Calculated properties

| Compound | Space group | Functional | Remark | Result | experimental value |
|---|---|---|---|---|---|
| AlN (101̄0) covered by Pd | - | r2SCAN with HSE06 band edges | this method failed its lab check | Ec − EF at the interface 3.59 eV; EF − Ev at the interface 2.02 eV | - |
| defect chalcopyrite CdGa₂Te₄ | - | r2SCAN+rVV10 shifted to the HSE06 gap | - | zero-frequency electronic refractive index 2.93; high-frequency dielectric constant 8.58; 589 nm refractive index 3.47; Δn(λ → ∞) 0.003; birefringence Δn at 589 nm 0.014; photon energy hν at the 1 per micron onset of direct absorption 2.07 eV | refractive index = 3 (spectroscopic ellipsometry) |
| Cu2Au2Se7 | P-1 | r2SCAN+rVV10 shifted to the HSE06 gap | - | n(589 nm) at 55° from the a axis 3.04; principal refractive index at 589 nm (28° from b) 2.75; n (λ = 589 nm, E at 26° to c) 4.35 | - |
| LaBiRu₂O₇ | Imma | r²SCAN | - | C44 89.0 GPa; C55 82.9 GPa; C66 72.2 GPa | - |